1. Al$_{2}$(HPO$_{3}$)$_{3}$ [P6$_{3}$/m], at 600 K: r2SCAN cubic anharmonic force as a percentage of the harmonic force at classical thermal displacements 19, percent of heat-carrying phonon scattering due to four-phonon processes 31, off-diagonal contribution to lattice thermal conductivity in percent 23
2. MnCoGa [P$\bar{3}$m1]: r2SCAN bulk modulus K 128 GPa
3. Ta$_{2}$Fe$_{3}$Rh [P6$_{3}$/mmc]: r2SCAN absorptive part of the interband relative permittivity at 0.5 eV 119, absorptive part of the interband relative permittivity at 0.75 eV 88, absorptive part of the interband relative permittivity at 1 eV 54, absorptive part of the interband relative permittivity at 1.25 eV 45, absorptive part of the interband relative permittivity at 1.5 eV 36, absorptive part of the interband relative permittivity at 2 eV 29
4. ordered In$_{0.5}$Al$_{0.5}$N [R3m], -1.6% biaxial strain in the (10-10) plane: r2SCAN (remark: without LO-TO splitting) top zone-centre optical mode 763 cm⁻¹
5. CrRh$_{3}$Ir$_{2}$ [P2$_{1}$/m]: r2SCAN magnetization 0.14 T, electron spin polarisation at ε$_{F}$ 13 %
6. InTi$_{2}$C [R3m]: HSE06 E$_{f}$ -0.79 eV atom⁻¹
7. CuAl2AsSe2 [I-4m2]: HSE06 + SOC number density of carriers of each sign without doping at 900 K 7.2e+14 cm⁻³
8. RbTlGeO$_{2}$S [P$\bar{1}$]: r2SCAN calculated E$_{g}$^dir (with SOC) 2.57 eV
9. K$_{2}$Ce$_{2}$Se$_{5}$ [Cmce]: r2SCAN+rVV10 energy above the ground-state hull 55 meV/atom, E$_{coh}$ per atom 4.43 eV atom⁻¹, calculated density 4.94 g/cm3
10. Sc$_{4}$As$_{3}$S [Cmmm]: r2SCAN C11 177 GPa, C12 34.9 GPa, C13 70.3 GPa, C22 216 GPa, C23 35.9 GPa, C33 177 GPa
11. YGa$_{5}$Al [P4/mmm]: r2SCAN main component V$_{zz}$ of the EFG tensor at Y -2.05 ×10²¹ V/m², quadrupole asymmetry parameter for yttrium 0.00, main component V$_{zz}$ of the EFG tensor at Al 0.00 ×10²¹ V/m²
12. Ag$_{3}$AuSe$_{2}$ [R32], +2% uniaxial strain along [11-20]: HSE06 calculated smallest direct gap 1.180 eV, strain-induced change in total energy 0.750 meV/atom, uniaxial stress (tension positive) 0.549 GPa; vs experimental value: unstrained Ag3AuSe2 (I4132): band gap = 0.9 eV (powder, diffuse reflectance)
13. TlAgMnCl4 [P21/m]: r2SCAN+U+rVV10 average spin moment m$_{s}$ per Mn site including the moments it induces 5 μB
14. YCuSnTe$_{3}$ [Cmcm]: r2SCAN+rVV10 shifted to the HSE06 gap n$_{∞}$ 3.68, optical permittivity ε$_{opt}$ 13.5, refractive index at 589 nm 5.12, Δn(λ → ∞) 0.303, birefringence at 589 nm 0.753, direct optical absorption onset E$_{onset}$ at 1 μm⁻¹ 1.63 eV
15. SrSn(PO4)2 [C2/c]: r2SCAN average volume per atom 13.4 Å³ per atom; vs experimental value: volume = 13.23 Å³/atom (293 K, diffraction)
16. RuF2Br2 [Cmmm]: rVV10+SOC (remark: not the ground state) maximum local spin moment 1.481 μB, magnitude of the largest atomic orbital magnetic moment 0.070 μB
17. Cu$_{2}$ZnSnSe$_{2}$Te$_{2}$ [C2]: r2SCAN average volume per atom 25.8 Å³ per atom
18. zinc-blende GaP [F$\bar{4}$3m], phosphorus monovacancy complexed with a sulfur substitutional on phosphorus: HSE06 (remark: S_P–v_P(-1) can rearrange into a lower defect; the host may rearrange around S_P–v_P(-1); S_P–v_P can rearrange into a lower defect; v_P can rearrange into a lower defect) binding energy E$_{b}$ for S$_\text{P}$[+] + V$_\text{P}$[2−] -> (S$_\text{P}$-V$_\text{P}$)[−] (isolated defects minus complex) 1.23 eV
19. CaCoN [P4$_{2}$/mmc], (102)-oriented surface: r2SCAN γ$_{surf}$ 1.46 J/m²
20. rhombohedral GeTe: the RPA on formation and cohesion (on r2SCAN's orbitals) RPA cohesive energy 3.04 eV atom⁻¹; vs experimental value: cohesive energy = 589 kJ/mol (heats of formation)
21. Mo$_{7}$RhNi$_{2}$ [P3m1]: PET-OMat-S (machine-learned potential) lowest optical phonon frequency at Γ (imaginary shown as negative) -55.42 cm⁻¹
22. Na3GaAs2 [Ibam]: r2SCAN+rVV10 C11 16.6 GPa, C12 23.0 GPa, C13 15.9 GPa, C22 49.4 GPa, C23 22.7 GPa, C33 42.2 GPa
23. BiScO$_{3}$ [C2/c], nitrogen substitutional on oxygen, site 8f at 0.16 0.46 0.37, in the growth that favours it most: r2SCAN with HSE06 band edges E$_{form}$ (E$_{F}$ at midgap) 3.38 eV
24. CrCl$_{3}$ [C2/m]: r2SCAN+U+rVV10 average spin moment m$_{s}$ per Cr site including the moments it induces 3 μB
25. Bi3MnSe6 [R3]: r2SCAN+rVV10 6s-projected local density of states at the Fermi level per eV per bismuth atom 0.042, 6p-projected local density of states at the Fermi level per eV per bismuth atom 0.053, 3d-projected local density of states at the Fermi level per eV per manganese atom 0.50, 4p-projected local density of states at the Fermi level per eV per selenium atom 0.38
26. Ta [P2/m], pH: 7: a Pourbaix diagram (r2SCAN, with tabulated energies of ions and oxides) aqueous decomposition free energy ΔG$_{pbx}$ at 1.23 V and pH 7 9.95 eV atom⁻¹, proportion of atoms other than O and H forming aqueous or gaseous species at 1.23 V and pH 7 0.00 %, volume ratio of oxygen-containing solid products to the parent phase at pH 7 and 1.23 V 2.3
27. Ni$_{4}$Pd [Immm]: r2SCAN average volume per atom 11.5 Å³ per atom
28. Zn$_{2}$AuInTe$_{4}$ [I$\bar{4}$2m]: HSEsol average volume per atom 30.0 Å³ per atom
29. ordered Ba$_{0.5}$Sr$_{1.5}$NH [Cm]: r2SCAN electron effective mass along b 0.85 m0, electron effective mass along a direction 4° from [001] 1.3 m0, electron effective mass m* along a direction tilted 4° from the reciprocal axis a* 3.5 m0
30. Zr0.486Ce0.514O2 [Fm-3m], random alloy: HSE06 calculated band gap 3.43 eV
31. Ba2YTaO6 [I4/m], Y vacancy, in the growth that favours it most: r2SCAN with HSE06 band edges (remark: further charges may be stable) formation energy at the VBM for charge state +1 2.75 eV, formation energy at the VBM for charge state 0 4.21 eV, formation energy at the VBM for charge state -1 6.28 eV, formation energy at the VBM for charge state -3 7.97 eV
32. TaMo2Si2C5 [P3m1]: PBEsol density of states within about 0.2 eV of the Fermi energy 0.433 states/eV per atom, arithmetic mean of the Voigt and Reuss shear moduli 73.56 GPa, aggregate Young's modulus Y (VRH) 198.9 GPa, C$_{11}$ 340.6 GPa, C$_{12}$ 129.3 GPa, C$_{13}$ 165.4 GPa